Within r²SCAN+rVV10, barium orthoborate in R-3c is found to have an energy of formation of -3.07 eV/atom.

the gallium aluminum oxide Ga9Al7O24 in P1 was studied in r2SCAN meta-GGA, where its energy of formation equals -2.59 eV/atom.

Within GGA-PBEsol, KGeSb in P6_3mc is found to have an energy of formation of -0.25 eV/atom.

Within r2SCAN meta-GGA, the Ca-Ir-Zn compound Ca2Ir2Zn in Immm (no spin) is found to have an energy of formation of -0.49 eV/atom.

Within r2SCAN meta-GGA, lead diselenide in I4/mcm is found to have an energy of formation of -0.41 eV/atom.

B2 TiPt in Pm-3m was studied in r²SCAN+rVV10, where its energy of formation equals -0.82 eV/atom.

Within r2SCAN meta-GGA, the Ca-Lu-Ni compound Ca5Lu3Ni4 in Pmm2 is found to have an energy of formation of -0.22 eV/atom.

SrMgP2Se6 in Pc was studied in r²SCAN+rVV10, where its energy of formation equals -0.88 eV/atom.

the cesium hafnium telluride Cs2HfTe3 in Cmcm was studied in r²SCAN+rVV10, where its energy of formation equals -1.09 eV/atom.

KBa2AlTe4 in I-42m was studied in r²SCAN+rVV10, where its energy of formation equals -1.47 eV/atom.

Rb4Ti4Si3O16 in P-43m was studied in r2SCAN meta-GGA, where its energy of formation equals -2.93 eV/atom.

sodium antimonite in C2/m was studied in r2SCAN meta-GGA, where its energy of formation equals -1.54 eV/atom.

Within GGA-PBE, the gallium scandium aluminum nitride GaScAl2N4 in R-3m is found to have an energy of formation of -1.03 eV/atom.

the cesium potassium chromium oxide CsKCrO4 in P3m1 was studied in r2SCAN meta-GGA, where its energy of formation equals -2.14 eV/atom.

the cesium mercury chloride CsHg2Cl5 in P31m was studied in r²SCAN+rVV10, where its energy of formation equals -1.19 eV/atom.

Within r²SCAN+D4, C8N4S8 in P-1 is found to have an energy of formation of 0.46 eV/atom.

the lead bismuth telluride Pb4Bi3Te9 in R-3m was studied in r2SCAN meta-GGA, where its energy of formation equals -0.34 eV/atom.

Within SevenNet-0 (machine-learned potential), the Ti-Nb-Mo-Ru compound TiNbMoRu in F-43m is found to have an energy of formation of -0.43 eV/atom.

Within r²SCAN+rVV10, the Ca-Mg-Bi compound CaMg2Bi2 in P6_3/mmc is found to have an energy of formation of -0.64 eV/atom.

CsTi2Sb2H in P4/mmm was studied in r²SCAN+rVV10, where its energy of formation equals -0.58 eV/atom.

Ca3PN in Pnma was studied in r²SCAN+rVV10, where its energy of formation equals -1.28 eV/atom.

VTcF6 in R-3 was studied in r²SCAN+U, where its energy of formation equals -2.73 eV/atom.

Ag2SeO4 in Fd-3m was studied in GGA-PBEsol, where its energy of formation equals -0.41 eV/atom. Experiment gives Ag2SeO4 (Fddd) a formation enthalpy of -420.5 kJ/mol, or -0.6226 eV/atom (compiled standard enthalpy of formation).

Within PET-OMAD-S (machine-learned potential), Ta2RuCu in I4/mmm is found to have an energy of formation of -0.08 eV/atom.